First-principles data

Q: What does r2SCAN+rVV10 give for LiBa₂Cd₂As₃ in P6₃/mmc, no. 194?
A: The density is 5.61 g/cm³, the energy above competing phases is 18 meV/atom and the cohesive energy is 3.19 eV/atom.

Task: estimate the DFT (r2SCAN) result for AlCu in P4/mmm, no. 123 (remark: doubtful: it includes the strain energy of another functional's geometry).
Answer: energy of mixing from Cu and Al in the Fm-3m structure -172.0 meV/atom

Q: What does PET-MAD-S 1.6 (machine-learned potential) give for TiRuAgGa in I4̄m2, no. 119?
A: The bulk modulus is 162 GPa.

Task: estimate the DFT-LDA result for β-cobalt monoaluminide.
Answer: volume 10.8 Å³ per atom

Q: What does G0W0 from r2SCAN give for CaSiN₂ (calcium silicon nitride) in I4̄2d, no. 122?
A: The least direct gap by G0W0 from r2SCAN is 6.39 eV and the excess of the least direct gap over the band gap by G0W0 from r2SCAN is 0.24 eV.
In experiments on CaSiN2 (Pbca), the optical gap is 4.5 eV (at an unstated temperature, by diffuse reflectance).

Task: estimate the r2SCAN+rVV10 result for NaCuTe in P63/mmc.
Answer: calculated least direct gap 1.15 eV

Q: What does DFT (PBE) give for K3BiS4 in I-43m?
A: The calculated least direct gap is 1.18 eV.

Task: estimate the r2SCAN+rVV10 result for Zr(SCN)₂S in C2/m, no. 12.
Answer: magnetic moment 0.00 μB per atom

Q: What does DFT (r2SCAN) give for SrCuSeF in P4/nmm, no. 129?
A: The density is 5.70 g/cm³, the energy above competing phases is -14 meV/atom and the cohesive energy is 4.53 eV/atom.

Task: estimate the DFT (r2SCAN) result for TaCoNiAl in P4mm, no. 99 (lattice fixed to that of TaRuNiAl).
Answer: magnetic moment 0.56 μB per atom

Task: estimate the PBEsol+D3+SOC result for cubic dirubidium selenide.
Answer: electron effective mass 0.31 electron masses

Q: What does hybrid DFT (HSE06) give for AuI (aurous iodide) in P4₂/ncm, no. 138?
A: The volume is 40.4 Å³ per atom.

Q: What does DFT (r2SCAN) give for BaCu₂Si₂ in I4/mmm, no. 139?
A: The width of the hyperbolic range of photon energy is 0.00 eV, the chroma C* is 3, the lightness L* is 69, the redness a* is 3, the yellowness b* is 1 and the least plasma energy over polarisations is 5.02 eV.

Q: What does DFT (r2SCAN) give for TmWIr₆ in Fm3̄m, no. 225?
A: The volume is 15.1 Å³ per atom.

Task: estimate the DFT (PBE) result for beta-trimagnesium diarsenide.
Answer: formation energy -0.61 eV per atom
When Mg3As2 (phase not stated) is measured, the formation enthalpy is -0.7701 eV/atom (298 K).

Q: What does r2SCAN+U give for Rb₂FeTiO₄ in Cmc2₁, no. 36?
A: The density is 3.80 g/cm³ and the energy above competing phases is 24 meV/atom.

Task: estimate the r2SCAN+U result for ZnCoSi2O6 in C2/c.
Answer: density 4.16 g/cm³ and energy above competing phases 12 meV/atom

Q: What does r2SCAN+rVV10 give for WOClF in Immm?
A: The least plasma energy over polarisations is 0.23 eV, the share of sunlight that a flat surface absorbs is 57 %, the plasmonic quality −ε1/ε2 at 633 nm is 0.26 and the reflectance at 633 nm is 53 %.

Task: estimate the DFT (PBEsol) result for KNb₂O₅ in I4₁/amd, no. 141.
Answer: magnetic moment 0.00 μB per atom

Q: What does DFT-LDA give for a 2D form of Sc₂SeTe₂ (2L, parallel, top-layer Te over bottom-layer Sc)?
A: The calculated smallest direct gap is 0.982 eV.

Task: estimate the PW91 result for Sc₂Zn₂CP₂ in P6̄m2, no. 187.
Answer: calculated band gap 0.00 eV

Task: estimate the DFT (r2SCAN) result for LiMg₂AlS₄ in I4̄, no. 82.
Answer: energy above competing phases 24 meV/atom

Task: estimate the hybrid DFT (HSE06) result for K2SrZnBi2 in I-4m2.
Answer: formation energy -0.38 eV per atom

Task: estimate the PBEsol, harmonic result for Ta2VCAs in Cmcm.
Answer: lowest optical phonon at Γ (negative if imaginary) by PBEsol 86 cm⁻¹, highest phonon at Γ without the LO shift by PBEsol 698 cm⁻¹, lowest phonon among the waves that double the cell (negative if imaginary) by PBEsol 57 cm⁻¹, most imaginary phonon (negative, or 0 if there is none) by PBEsol 0 cm⁻¹, top of the phonon spectrum by PBEsol 699 cm⁻¹ and mean phonon frequency by PBEsol 272 cm⁻¹